Simulation summary

According to r²SCAN, CaZn2WN4 (Pmn21) (remark: signs depend on the cell's orientation) has an ionic Pockels coefficient r13 of -0.82 pm/V, an ionic Pockels coefficient r33 of 0.77 pm/V, an ionic Pockels coefficient r51 of -0.57 pm/V, an ionic Pockels coefficient r42 of -0.08 pm/V and an ionic Pockels coefficient r23 of 0.11 pm/V.
According to r²SCAN, Cr2Ce3N6 (I4/mmm) has a V/N of 12.5 Å³ per atom.
At the r2SCAN+D3(BJ) level, BeNa4As2 (R-3m) (remark: doubtful: it includes the strain energy of another functional's geometry) shows an enthalpy of formation of -0.52 eV atom⁻¹.
At the r²SCAN level, geikielite (TiMgO3) (R-3) shows a bulk modulus B0 of 183 GPa. Measurements on it find a bulk modulus of 161 GPa (single crystal, high-pressure single-crystal X-ray diffraction).